Simulation summary

* Yb3Si5 deposited on SiGe(001): r2SCAN interface energy per unit area 0.57 J/m^2
* Ti3MnRu2 (P4/mmm): r2SCAN Fermi-level density of states 0.31 per eV per atom
* cubic ZnS, complex formed by Cl replacing S and a H interstitial (Cl_S–H_i): HSE06 (remark: Cl_S–H_i(+2) is lower with its parts further apart) metastable (+1/+2) double donor level above the valence band 2.24 eV, metastable (+1/+2) double donor level below the conduction band 1.14 eV
* amorphous Te33.33O66.67, Cl replacing O (Cl_O), site-averaged, EF at the VBM, chemical potentials referenced to molecular Cl2 and O2: HSE06 (remark: this method failed its lab check; a learned potential made the glass; the carrier often lies away from the defect) defect formation enthalpy in charge state -1 4.25 eV
* K2ZnSnF6 (R-3, no. 148): r2SCAN average atomic basin volume of potassium from Bader analysis 19.5 Å3, average atomic basin volume of zinc from Bader analysis 8.6 Å3, average atomic basin volume of tin from Bader analysis 18.8 Å3, average atomic basin volume of fluorine from Bader analysis 15.6 Å3
* NbSeS (P-3m1, no. 164): rev-vdW-DF2 average volume per atom 20.4 Å³ per atom
* NaLiB2N2H10 (P-1, no. 2), S replacing N (S_N), Wyckoff position 2i (0.11, 0.76, 0.14), chemical potentials set by the decomposition products: r2SCAN with HSE06 band edges formation energy at the VBM for charge state 0 4.29 eV, formation energy at the VBM for charge state -1 7.43 eV
* Sr8RhSi2O14 (C2, no. 5): r2SCAN EFG Vzz (Rh) -12.4 ×10²¹ V/m², η of the EFG at Rh 0.12, EFG Vzz (Si) -0.49 ×10²¹ V/m², η of the EFG at Si 0.48
* β-Si3N4 (P6_3/m, no. 176), complex formed by Mg replacing Si and a Si-on-N antisite (Mg_Si–Si_N): HSE06 association energy (p-type limit, EF = Ev, > 0 is attractive) 9.04 eV, association energy (EF = Ev + Eg/2, > 0 is attractive) 1.47 eV, association energy (n-type limit, EF = Ec, > 0 is attractive) -1.15 eV, association energy (neutral pair from neutral constituents, > 0 is attractive) 5.94 eV
* In3SbTe6 (P21/m): r2SCAN+rVV10 elastic tensor component C44 18.1 GPa, elastic tensor component C55 8.4 GPa, elastic tensor component C66 5.5 GPa, elastic tensor component C15 -6.8 GPa, elastic tensor component C25 1.0 GPa, elastic tensor component C35 0.0 GPa
* Sr3PtAu2 (Cmmm, no. 65): r2SCAN spectral width of the indefinite-permittivity range 0.00 eV, average interband contribution to Im(ε) in the 800–2500 nm range 4.7
* K2PbS2 (P2_1/c, no. 14): r2SCAN+rVV10 electron DOS effective mass 0.88 m_e, conduction band effective density of states Nc at 300 K 2.1e+19 cm^-3, energy of the next conduction band above the lowest one 0.32 eV, effective mass (holes) 2.4 m_e, hole density-of-states effective mass 2.1 m_e, effective density of states for holes at T = 300 K 7.9e+19 cm^-3
* SrZnO2 (Pnma): r2SCAN + SOC spin-splitting energy ΔE (VB) 0.00 meV, spin-splitting coefficient αVB 0.00 eV Å, magnitude of the conduction-band spin splitting 0.00 meV, conduction-band spin-splitting coefficient α 0.00 eV Å
* 4H-Ag (P63/mmc), -1.2% uniaxial strain along [11-20]: r2SCAN+D3(BJ) calculated energy band gap 0.00 eV; vs measured: unstrained Ag (Fm-3m): band gap 0 eV (a metal, no gap)
* brownmillerite Ca2Al2O5, electrons: HSE06 + SOC Seebeck coefficient S at T = 900 K and doping concentration 1e+18 cm⁻³ -541 μV K⁻¹, Seebeck coefficient S at T = 900 K and doping concentration 1e+19 cm⁻³ -344 μV K⁻¹, Seebeck coefficient S at T = 900 K and doping concentration 1e+20 cm⁻³ -162 μV K⁻¹
* TaNbV4 (F-43m), on the lattice of ZrNbV4: MACE-MPA-0 (machine-learned potential) lowest ω_opt(Γ) (< 0 if imaginary) 131.3 cm-1